Simulation summary

crystal & symmetry & system & method & remark & result & experiment \\
\hline
WPdPt2 & P4/mmm & - & r²SCAN & - & asymmetry parameter of the electric field gradient at W 0.00; palladium electric field gradient (V$_{zz}$) 2.39 ×10²¹ V/m²; asymmetry parameter of the electric field gradient at Pd 0.00; Pd quadrupolar coupling constant C$_Q$ (absolute value) 38.1 MHz; highest pure quadrupole resonance frequency of palladium 11.4 MHz & - \\
orthorhombic AlF$_{6}$InZn & Imma, orthorhombic & - & r²SCAN & - & r²SCAN energy gap without spin-orbit interaction 4.33 eV & - \\
tetragonal magnesium germanium phosphide & I$\bar{4}$2d, tetragonal & - & r²SCAN & - & B/G ratio 2.04; longitudinal sound velocity 6.29 km s⁻¹; transverse acoustic velocity 3.42 km s⁻¹; average acoustic velocity 3.82 km s⁻¹; T$_D$ 406 K; glass limit of κ$_{lat}$ 0.93 W m-1 K-1 & - \\
tetragonal SrCa$_4$Mg & P4/mmm, tetragonal & - & HSE12s & - & D(E) averaged from about 0.2 eV below to about 0.2 eV above E$_F$ 0.903 states/eV per atom & - \\
monoclinic Sb$_2$O$_2$(CO$_3$) & Cm, monoclinic & - & r²SCAN+rVV10 & - & valence-band density-of-states effective mass 2.7 m_e; effective DOS N$_v$ (T = 300 K) 1.1e+20 per cm³; ΔE(VB1–VB2) 0.87 eV & - \\
orthorhombic Zn$_3$Cd$_2$In$_2$S$_8$ & F222, orthorhombic & -1.2% isotropic strain within the (001) plane & GGA-PBEsol & without LO-TO splitting & ω$_{max}$(Γ) 331 cm-1 & - \\
tetragonal LaY(AsO$_4$)$_2$ & I$\bar{4}$, tetragonal & - & r²SCAN & - & average self-force constant of La 218 N/m; average self-force constant of Y 175 N/m; average self-force constant of As 748 N/m; average self-force constant of O 252 N/m & - \\
Ruddlesden–Popper Sr3Ti2O7 & I4/mmm & - & r²SCAN & - & volume V at room temperature 13.13 Å³ per atom; density at room temperature 4.96 g/cm³; bulk modulus without zero-point or thermal effects 154 GPa; bulk modulus K at T = 0 K 149 GPa & volume = 12.92 Å³/atom (diffraction) \\
rhombohedral Na$_2$CaGeCl$_6$ & R3, rhombohedral & P = 0.5 GPa & r²SCAN & - & a-axis lattice constant 6.888 Å; cell length c 18.45 Å; crystal density 2.440 g/cm³; nearest-neighbor distance averaged over all atoms 2.689 Å; smallest first-neighbour distance of germanium 2.665 Å; longest Ge–neighbour distance in the first coordination sphere 2.690 Å & - \\
orthorhombic titanium(III) oxide(130) surface & Immm, orthorhombic & - & r²SCAN & - & work function 2.73 eV & Ti2O3 (R-3c): work function = 3.9 eV (single crystal, (10-12) face, UHV cleaved) \\
hexagonal KBaBi & P6$_3$/mmc, hexagonal & - & r²SCAN+rVV10 & - & B/G ratio 1.71; longitudinal sound velocity 2.80 km s⁻¹; transverse acoustic velocity 1.61 km s⁻¹; average acoustic velocity 1.78 km s⁻¹; T$_D$ 155 K; glass limit of κ$_{lat}$ 0.29 W m-1 K-1 & - \\
tetragonal TiNiP$_2$ & P4/nmm, tetragonal & - & r²SCAN & - & plasma energy ħω_p 3.24 eV; √⟨v_F²⟩ 4.62 ×10⁵ m/s; λ × ρ$_0$ 22.9 ×10⁻¹⁶ Ω m²; ω$_p$,min 2.18 eV; highest plasma frequency ω$_p$ in any direction 3.65 eV; resistivity–mean free path product along the best axis 18.6 ×10⁻¹⁶ Ω m² & - \\
monoclinic strontium selenite & P2$_1$/m, monoclinic & Na on the Sr site & r²SCAN with HSE06 band edges & further charges may be stable & zero-phonon energy for electron capture at a centre of charge 0 4.32 eV; E$_{rel}$ (e⁻ capture at q = 0) 1.48 eV; mean phonon energy ħω for electron capture at q = 0 51 meV; lower limit on the Huang–Rhys factor for electron capture by a center of charge 0 29.0; classical electron capture barrier for charge state 0 1.37 eV; peak emission energy E$_{em}$ for electron capture at charge 0 (if radiative) 2.84 eV & - \\
SrGa2O4 & P21/c & Ga on Sr's site, site 4e at 0.22 0.61 0.23 & r²SCAN with HSE06 band edges & - & no. of unpaired electrons for defect charge +1 0.00; no. of unpaired electrons for defect charge 0 1; no. of unpaired electrons for defect charge -1 0.00 & - \\
monoclinic PdAuTeO$_6$ & C2/c, monoclinic & - & r²SCAN & - & elastic tensor component C$_{46}$ 7.9 GPa & - \\
Al0.25Ga0.75As0.75P0.25/ZnS0.5625Se0.1875Te0.25 on GaAs(110) & - & - & HSE06 + SOC & this method failed a lab check: barrier for electrons & conduction-band edge of ZnS$_{0.5625}$Se$_{0.1875}$Te$_{0.25}$ above that of Al$_{0.25}$Ga$_{0.75}$As$_{0.75}$P$_{0.25}$ -0.148 eV & - \\
trigonal NaPdAu$_3$C$_6$N$_6$ & P312, trigonal & P = 4 GPa & PBEsol+DMFT & - & largest screened d-shell local moment in the paramagnetic phase 1.297 Bohr magnetons; max. instantaneous d moment 1.508 Bohr magnetons & - \\
tetragonal Cu$_2$ZnGaS$_4$ & I$\bar{4}$2m, tetragonal & - & r²SCAN & metallic, and in good metals electrons carry most of the heat & B/G ratio 2.71; longitudinal sound velocity 5.35 km s⁻¹; transverse acoustic velocity 2.66 km s⁻¹; average acoustic velocity 2.99 km s⁻¹; T$_D$ 336 K; glass limit of κ$_{lat}$ 0.85 W m-1 K-1 & - \\
MgZnHfO4 & Imma & - & r²SCAN & without LO-TO splitting & ω$_{max}$(Γ) 686 cm-1 & - \\
orthorhombic FePt$_2$Ni$_3$ & Pmmm, orthorhombic & P = 4 GPa & GGA-PBEsol & - & reflectivity at 589 nm 70.65 %; optical constant n at 589 nm 2.423; k at 589 nm 4.615; optical constant n at 193 nm 1.318; k at 193 nm 1.684 & - \\
anosovite-type Ta$_3$N$_5$(001)/orthorhombic K$_2$Se$_3$(100) junction & - & - & r²SCAN+rVV10 & - & work of separation 0.61 J m⁻²; shortest distance across the interface 2.57 Å; interface dipole -0.37 eV & - \\
w-aluminum nitride & - & C on the Al site, under the most favorable growth conditions for the defect & r²SCAN with HSE06 band edges & - & formation energy (charge +1, Fermi level at VBM) 2.05 eV; formation energy (charge 0, Fermi level at VBM) 5.95 eV; formation energy (charge -1, Fermi level at VBM) 10.08 eV & - \\
forsterite (magnesium orthosilicate) & - & Mg vacancy, lattice site 4a (0 0 0), growth environment most favourable for its incorporation & r²SCAN with HSE06 band edges & further charges may be stable & formation energy with the Fermi level at midgap 1.43 eV & - \\
orthorhombic TaIr & Pmma, orthorhombic & - & r²SCAN & - & E$_{form}$ -0.64 eV/atom & - \\